DFT results

Q: What does r2SCAN+rVV10 give for LaBaSb (I4/mmm)?
A: The calculated energy gap is 0.0 eV.

As measured, ZnSnP2 (I-42d) has a band gap of 1.66 eV.
Task: estimate the HSE06 hybrid DFT result for ordered chalcopyrite zinc tin diphosphide.
Answer: calculated energy gap 1.7 eV

Q: What does HSE06 hybrid DFT give for CdPb4Te5 (C2/m) (lattice fixed to that of Pb4ZnTe5)?
A: The calculated energy gap is 0.7 eV.

Q: What does HSE06 hybrid DFT give for AlCuSi2TeS5 (P2)?
A: The calculated energy gap is 2.3 eV.

Task: estimate the HSE06 hybrid DFT result for AuCl5 (Cmcm).
Answer: calculated energy gap 1.8 eV

Q: What does r2SCAN meta-GGA give for CdLi2K3F9 (P-3m1)?
A: The calculated energy gap is 0.0 eV.

Task: estimate the B3LYP result for Zn2Hg4Se5Te (P3m1) (remark: doubtful: the k-mesh, or the interpolation on it, may be too coarse).
Answer: calculated energy gap 0.5 eV

Task: estimate the HSE06 hybrid DFT result for KMgRuCl6 (P312).
Answer: calculated energy gap 2.2 eV

Task: estimate the TM result for Sn2MgPbS4 (Cmmm).
Answer: calculated energy gap 0.0 eV

Q: What does r2SCAN meta-GGA give for Cr2Y2C3 (C2/m)?
A: The calculated energy gap is 0.0 eV.

Q: What does HSE06 hybrid DFT give for PbTlPSe4 (Pna2_1)?
A: The calculated energy gap is 1.8 eV.

Task: estimate the r2SCAN+rVV10 result for CsCeS2Cl (P21/m).
Answer: calculated energy gap 1.4 eV

Q: What does HSE06+D3 give for BeGeP2 (I-42d)?
A: The calculated energy gap is 1.5 eV.

Task: estimate the r2SCAN meta-GGA result for Zr3Ca5Ge6SiTeO28 (Pm).
Answer: calculated energy gap 3.3 eV

Task: estimate the HSE06 hybrid DFT result for Cs2GeBr5F (I4mm).
Answer: calculated energy gap 2.3 eV

Q: What does r2SCAN meta-GGA give for V2RbCs3O7 (C2/m)?
A: The calculated energy gap is 3.9 eV.

Task: estimate the r2SCAN meta-GGA result for PdMgSm (P-62m) (remark: 4f levels left out).
Answer: calculated energy gap 0.0 eV

Q: What does r2SCAN+rVV10 give for Zn8Cd7GdGeTe7Se8 (R3m)?
A: The calculated energy gap is 0.4 eV.

Task: estimate the r2SCAN+rVV10 result for PuPbNa2Cl8 (P2/m).
Answer: calculated energy gap 0.3 eV

Task: estimate the r2SCAN meta-GGA result for Y5Ca3 (P4/mmm).
Answer: calculated energy gap 0.0 eV

Experimentally, NaNO2 (Imm2) has an optical gap of 3.14 eV (293.15 K, optical absorption edge).
Q: What does PBEsol+D3 give for sodium nitrite (Amm2)?
A: The calculated energy gap is 1.4 eV.

Task: estimate the r2SCAN+rVV10 result for SnGaZnSb3 (I4mm).
Answer: calculated energy gap 0.0 eV

Q: What does r2SCAN+rVV10 give for C5H3NO5 (C2/c)?
A: The calculated energy gap is 2.5 eV.

Task: estimate the HSE06+D3 result for Tl2BaTe2 (R-3m).
Answer: calculated energy gap 0.9 eV